## trigonal CoPtAsO6 (P-31c, No. 163)
r2SCAN+U results
shear modulus: 83.2 GPa
Young's modulus: 213 GPa
Poisson ratio: 0.28
density: 7.60 g/cm³
hydrostatic bulk modulus: 149 GPa
universal anisotropy index: 0.57

## monoclinic GaAl2N3 (gallium aluminum nitride) (Cm, No. 8)
r²SCAN results
shear modulus: 126 GPa
Young's modulus: 313 GPa

## monoclinic Sr2Ag3In intermetallic (Cm, No. 8)
r²SCAN results
shear modulus: 13.6 GPa
Young's modulus: 37.0 GPa
Poisson ratio: 0.36
density: 6.39 g/cm³
hydrostatic bulk modulus: 42.7 GPa
universal anisotropy index: 0.98

## monoclinic C10H12N8S2Zn (C2/c, No. 15)
r2SCAN+rVV10 results
shear modulus: 3.8 GPa
Young's modulus: 10.5 GPa
Poisson ratio: 0.36
density: 1.62 g/cm³
hydrostatic bulk modulus: 10.4 GPa
universal anisotropy index: 3.0

## tetragonal BaMg2In2 intermetallic (P4/nmm, No. 129)
r²SCAN results
shear modulus: 18.7 GPa
Young's modulus: 47.6 GPa
Poisson ratio: 0.27
density: 4.62 g/cm³
hydrostatic bulk modulus: 34.8 GPa
universal anisotropy index: 0.28

## triclinic Co8CrTi4Si16O51 (P1, No. 1)
r2SCAN+U+rVV10 results
shear modulus: 23 GPa
Young's modulus: 57 GPa

## orthorhombic CaCr2O4 (calcium chromium oxide) (Pmmn, No. 59)
r2SCAN+U results
shear modulus: 70.5 GPa
Young's modulus: 182 GPa
Poisson ratio: 0.29
density: 4.22 g/cm³
hydrostatic bulk modulus: 142 GPa
universal anisotropy index: 1.3
lab value: CaCr2O4 (Pnma): bulk modulus = 183 GPa (295 K, synchrotron X-ray diffraction to 16.2 GPa); CaCr2O4 (phase not stated): density = 4.8 g/cm³ (pycnometry)

## monoclinic Sc6GeS3 (C2/m, No. 12)
r²SCAN results
shear modulus: 47 GPa
Young's modulus: 118 GPa